Task: estimate the r2SCAN with spin–orbit coupling result for orthorhombic Cr2Ni3Rh3 (Pmmm).
Answer: μ₀M_spin 0.23 T

Task: estimate the mBEEF result for Mn3Ga2Al (Cmmm) (+4.5% shear strain between [010] and [001]).
Answer: density of states within about 0.2 eV of the Fermi energy 0.469 states/eV per atom, spin polarization ratio near the Fermi energy -37.57 % and largest on-site spin moment 2.929 μ_B

Task: estimate the DFT (LDA) result for Hf2MoS6 (R-3) (at 2 GPa).
Answer: net magnetic moment μ 0.12 μB/atom

Task: estimate the DFT-r2SCAN result for monoclinic Cr2FeS3Se (Cm).
Answer: local magnetic moment on Fe -3.34 μ_B and local magnetic moment on Se -0.13 μ_B

Q: What does DFT-HSE06 give for hexagonal CsSbSn (P63mc)?
A: The calculated min. direct gap is 0.64 eV, the calculated band gap including spin-orbit coupling is 0.47 eV and the calculated minimum direct band gap with spin-orbit coupling is 0.52 eV.

Task: estimate the DFT-HSE06 result for triclinic F9O3V4 (P1).
Answer: calculated band gap E_g 2.30 eV

Task: estimate the DFT-r2SCAN result for trigonal As3MnS6Tl (P31c) (at 300 K).
Answer: percentage ratio of third-order to harmonic forces under classical thermal sampling 19, percent 4-phonon contribution to τ⁻¹ of heat-carrying phonons 20 and percentage of κ_lat carried by phonon coherences 15

Task: estimate the DFT-r2SCAN result for monoclinic N2O3Zr8 (C2/m).
Answer: shear elastic modulus 104 GPa, Young's modulus E 262 GPa, Poisson coefficient 0.26, crystal density 6.93 g/cc, bulk modulus −V(∂P/∂V) 183 GPa and universal anisotropic index 0.09

Q: What does DFT-r2SCAN give for orthorhombic Au14CuPt (Amm2)?
A: The average Pt Bader charge is -0.19 e, the average Cu Bader charge is 0.44 e and the average Au Bader charge is -0.02 e.

Task: estimate the DFT-r2SCAN result for Li2O (Fm-3m).
Answer: bulk modulus K 87 GPa
Experimentally, it has a bulk modulus of 82 GPa (300 K, from elastic constants by inelastic neutron scattering).

Q: What does r2SCAN+D3(BJ) give for tetragonal NbSeSi (P4/nmm) (+1.6% biaxial strain in the (001) plane)?
A: The out-of-plane strain ε_⊥ for the (001) orientation is -1.686 %.

Q: What does r2SCAN+rVV10 give for rhombohedral BrCaMgP (R-3m)?
A: The cell volume per atom is 25.4 Å³ per atom.

Q: What does r2SCAN shifted to the HSE06 gap give for monoclinic NbO(PO4) (P21/c)?
A: The refractive index in the long-wavelength limit is 1.90, the electronic dielectric constant is 3.60, the n at 589 nm is 1.96, the long-wavelength Δn is 0.058, the birefringence at 589 nm is 0.068 and the Abbe number V_d is 20.

Q: What does DFT-r2SCAN give for tetragonal ordered Mg0.75Zn0.25O (P4/nmm) (-2.25% biaxial strain in the (001) plane)?
A: The calculated band gap E_g is 3.28 eV.

Q: What does DFT-HSE06 give for rhombohedral CaCl8Sn3 (R-3m)?
A: The calculated band gap E_g is 3.38 eV.

Q: What does DFT-HSE06 give for trigonal Ge2S2SnTe (P3m1) (remark: doubtful: it includes the strain energy of another functional's geometry)?
A: The enthalpy of formation is -0.14 eV per atom.